Computed values

With DFT (r2SCAN), we obtain for TaO(PO4) (tantalum oxyphosphate) (P4/n, tetragonal) a calculated least direct gap of 4.79 eV. With DFT (PBE), we obtain for LaYO3 (P-6m2) a formation energy of -3.20 eV/atom. Calculations on ScGaO3 (R32, rhombohedral) with DFT (PBEsol) yield a formation energy of -2.75 eV/atom. With DFT (PBE), we obtain for an InGaAlP3(11-20) slab (P3m1, trigonal) (5.9 Å film) a surface ionization energy of 5.47 eV. Calculations on the (001) surface of Li2HOI (Pnma) (9.7 Å film) with HSE06@PBE yield a surface ionization energy of 6.48 eV. With r2SCAN+rVV10, we obtain for Cr3Si11O16Se9 (P-3m1, trigonal) a density of 3.47 g/cm³, an energy above competing phases of 35 meV/atom and a cohesive energy of 5.54 eV/atom. With DFT (r2SCAN), we obtain for YBiF6 (Amm2) an electronic permittivity of 3.01, a lowest optical vibration at Γ of 67 cm⁻¹, a highest vibration at Γ, with the longitudinal shift of 466 cm⁻¹ and a mean frequency of the polar vibrations of 106 cm⁻¹. With DFT (LDA), we obtain for a two-dimensional structure of rhombohedral bismuth triiodide (2 layers) a cleavage energy of 0.14 J/m2. Calculations on A15 Nb3Au with DFT (PBEsol) yield a density of states within about 0.2 eV of the Fermi level of 1.389 states/eV per atom. Calculations on Ir2CS (P6_3/mmc, hexagonal) with DFT (PBEsol) yield a density of states within about 0.2 eV of the Fermi level of 0.528 states/eV per atom. With DFT (PBE), we obtain for RbNdS2 (R-3m, rhombohedral) a formation energy of -1.83 eV/atom. Calculations on PdCoSi4 (P4/mmm, tetragonal) with SevenNet-l3i5 (machine-learned potential) (remark: doubtful: it relaxed to a cell whose proportions differ from the given one's by over 8%) yield a lowest optical phonon at the zone centre (negative if imaginary) of 109.7 cm⁻¹. With DFT (PBEsol), we obtain for zinc-blende ZnSe (F-43m) a shear modulus (Hill average) of 28.72 GPa, a Young's modulus (Hill average) of 75.18 GPa, an elastic constant C11 of 89.28 GPa, an elastic constant C12 of 53.73 GPa and an elastic constant C44 of 39.61 GPa. In experiments on it, the shear modulus is 28.9 GPa (polycrystal, ultrasonic pulse-echo overlap), the Young's modulus is 67.2 GPa (cubic), the C11 is 89.5 GPa (zinc blende), the C12 is 46.2 GPa and the C44 is 39.2 GPa (zinc blende). Calculations on Nb2Si (I4/mcm, tetragonal) with DFT (r2SCAN) yield a density of 7.27 g/cm³, an energy above competing phases of 25 meV/atom, a cohesive energy of 6.47 eV/atom and a states at Fermi level of 0.60 per eV per atom. With DFT (r2SCAN), we obtain for ZrCuSi (P4/nmm, tetragonal) a density of 6.50 g/cm³, an energy above competing phases of -33 meV/atom, a cohesive energy of 5.46 eV/atom and a states at Fermi level of 0.36 per eV per atom. Calculations on Li2CuPb (F-43m) with DFT (r2SCAN) yield a calculated band gap of 0.00 eV. With DFT (PBE), we obtain for rock salt zirconium nitride (Fm-3m, cubic) (-0.75% biaxial strain in the (001) plane) a density of states within about 0.2 eV of the Fermi level of 0.333 states/eV per atom, a mean Fermi velocity of 10.14 10⁵ m/s, a Drude plasma energy (mean over directions) of 8.771 eV, a Drude plasma energy (in the basal plane) of 8.800 eV, a Drude plasma energy (along c) of 8.712 eV and a resistivity times mean free path, ρλ (mean over directions) of 6.671 10⁻¹⁶ Ω m². When ZrN (Fm-3m) is measured, the plasma energy is 7.66 eV (film, 295 K, Drude-Lorentz fit to published optical spectra), the plasma energy is 8.07 eV (at room temperature, by spectroscopic ellipsometry, on an epitaxial film) and the plasma energy is 8.08 eV (film, Drude-Lorentz fit to a published dielectric function). With revPBE, we obtain for C (Fd-3m) (+2% biaxial strain in the (001) plane, other dimensions held) a mean electron effective mass of 0.40 m_e. Experimentally, unstrained C (diamond, Fd-3m) has an electron mass of 0.386 m_e (single crystal, conductivity, time-resolved cyclotron resonance). Calculations on delafossite silver indium oxide (R-3m, rhombohedral) (temperature: 300) with PET-MAD, anharmonic (SCPH), on a structure that the potential relaxed and DFT didn't yield a lowest static frequency in the superlattice at 300 K by SCPH in a learned potential of 21 cm⁻¹, a static frequency of the softest mode that doubles the cell at 300 K by SCPH in a learned potential of 21 cm⁻¹, a static frequency of the lowest optical mode at Γ, if it's polar, at 300 K by SCPH in a learned potential of 72 cm⁻¹, an anharmonicity σ at 300 K by SCPH in a learned potential of 0.24, a vibrational free energy at 300 K by SCPH in a learned potential of 9.7 meV per atom and a temperature from which it is stable by SCPH in a learned potential of 0.0 K. With r2SCAN+U, we obtain for Sr2FeTiO6 (Fm-3m, cubic) a net magnetic moment of 0.00 μB/atom. Calculations on ZnThTeO6 (Pna2_1, orthorhombic) with hybrid DFT (HSE06) yield a net magnetic moment of 0.00 μB/atom. Calculations on Al3P2As (Imm2, orthorhombic) with DFT (LDA) yield a volume of 20.7 Å³/atom. Calculations on Na3SbSe3 (P213) with r2SCAN+rVV10 yield a density of 4.00 g/cm³, an energy above competing phases of -21 meV/atom and a cohesive energy of 3.03 eV/atom. Calculations on RbKPb2O3 (R32, rhombohedral) with DFT (r2SCAN) yield a density of 5.90 g/cm³, an energy above competing phases of 27 meV/atom and a cohesive energy of 3.63 eV/atom.